First-principles data

## CuSi2 (space group I4/mcm)
LDA results
computed band gap Eg: 0.00 eV

## zinc-blende AlP (space group F-43m), +1.6% biaxial strain in the (110) plane, other dimensions held
WC results
remark: without LO-TO splitting
highest optical phonon frequency at Γ: 420 1/cm
measured: unstrained AlP (F-43m): zone-centre TO phonon 54.6 meV (300 K)

## CsBr (space group Fm-3m), in the unit cell of CsI
LDA results
electron effective mass: 0.39 m0

## PaZrAs2 (space group R-3m)
r2SCAN results
incompressibility: 115 GPa

## BaSb2O6 (space group P-31m)
AM05 results
remark: doubtful
reciprocal of the direction-averaged inverse hole effective mass: 3.149 m0

## CaZn4Al8 (space group I4/mmm)
PBE results
computed band gap Eg: 0.00 eV

## CuInPI (space group I212121), +1.5% (100) biaxial strain
PBEsol results
strain energy per atom: 1.647 meV per atom
mean in-plane normal stress in the tension-positive convention: 0.708 GPa

## beta-PbO (space group Pbcm)
optB86b-vdW results
net magnetic moment μ: 0.00 μB per atom

## Ti3P (space group Pm-3n)
r2SCAN results
theoretical density: 4.92 g/cm^3
energy relative to competing phases: 313 meV per atom
cohesive energy per atom: 4.97 eV per atom
density of states at the Fermi level: 1.39 per eV per atom
measured: Ti3P (P42/n): density 4.64 g/cm³ (X-ray)

## ICl2F (space group P6122)
rev-vdW-DF2 results
net magnetic moment μ: 0.00 μB per atom

## Li (space group Im-3m), started as I-43d
r2SCAN results
resistivity ρ at 300 K: 9.9 μΩ-cm
measured: resistivity 9.47 μΩ cm (298 K)

## Sc3AlN4 (space group I4/mmm), +0.5% biaxial strain in the (001) plane
optB88-vdW results
computed lowest direct bandgap: 0.387 eV

## PtIn2 (space group Fm-3m)
PBEsol results
e-ph coupling constant: 0.322
electronic mean free path at T = 300 K: 17.18 nm

## Ba2GaTaO6 (space group Fm-3m)
HSE06 results
volume: 13.0 Å^3/atom

## AlRhV2O8 (space group Cm)
r2SCAN results
theoretical density: 4.43 g/cm^3
cohesive energy per atom: 5.74 eV per atom

## KCu3S2 (space group C2/m)
r2SCAN results
volume: 18.1 Å^3/atom
measured: volume 18.23 Å³/atom (diffraction)

## NdOs2Ir2B4 (space group P-4)
r²SCAN+rVV10 results
formation energy per atom: -0.52 eV per atom

## KBiS2(11-20) surface (space group R-3m), 4.2 Å thick layer
PBE results
γ_surf: 0.20 J m-2

## LiAlO2 (space group P63mc), gap: HSE06
the Bethe-Salpeter equation (on r²SCAN's bands) results
Eb^BSE (lowest singlet exciton): 0.745 eV
energy separation from S1 to the first bright excitonic state: 0.000 meV
total oscillator strength per unit volume of the lowest-energy bright exciton: 10.20 per nm³
first bright exciton's oscillator strength in its most strongly absorbed polarisation: 15.3 per nm³
E(S1) − E(T1): 177.7 meV

## CdIn2Se4 (space group I-42m)
r²SCAN+rVV10 results
net magnetic moment μ: 0.00 μB per atom

## LiCaVO4 (space group Imma)
r2SCAN results
theoretical density: 3.06 g/cm^3
energy relative to competing phases: 23 meV per atom
cohesive energy per atom: 5.67 eV per atom

## EuNi4Cu (space group P-6m2)
r2SCAN results
net magnetic moment μ: 0.84 μB per atom

## body-centered cubic Ba
revPBE results
volume: 67.4 Å^3/atom
measured: volume 62.50 Å³/atom (5 K, diffraction)

## Cs2HF (space group P4/mmm)
WC results
remark: doubtful: it includes the strain energy of another functional's geometry
mixing enthalpy with respect to Fm-3m CsF and Fm-3m CsH: 5.009 meV per atom

## Eu5Au11In4 (space group I4/m)
PBE results
highest magnetic moment on any atom: 6.71 μ_B
magnetization: 0.00 T
Fermi-level spin polarization magnitude: 0.0 %
FM stabilisation energy against the most favourable competing order: -4.8 meV per magnetic atom

## ScAlGe (space group Cmcm)
r2SCAN results
net magnetic moment μ: 0.00 μB per atom

## La2SbCl2 (space group R-3m)
vdW-DF3-opt2 results
computed band gap Eg: 0.00 eV

## RbFeCl4 (space group Cmcm)
r²SCAN+U+rVV10 results
theoretical density: 2.91 g/cm^3
energy relative to competing phases: 61 meV per atom

## La3CuSnO7 (space group P63)
r2SCAN results
computed lowest direct bandgap: 2.10 eV

## TaVC (space group P3m1)
r2SCAN results
elastic constant C13: 129.7 GPa
elastic constant C33: 481.0 GPa
elastic constant C44: 96.27 GPa
ħω_p (directional average): 2.966 eV
bare in-plane plasma frequency ωp,ab: 2.866 eV
Drude plasma energy ħω_p along the c axis: 3.155 eV

## KNbCl6 (space group R-3)
r²SCAN+rVV10 results
theoretical density: 2.52 g/cm^3
energy relative to competing phases: 27 meV per atom
cohesive energy per atom: 3.72 eV per atom

## HfSnO4 (space group Cmmm), [010]–[001] shear strain: +4.5%
HSE06@PBE results
computed lowest direct bandgap: 4.165 eV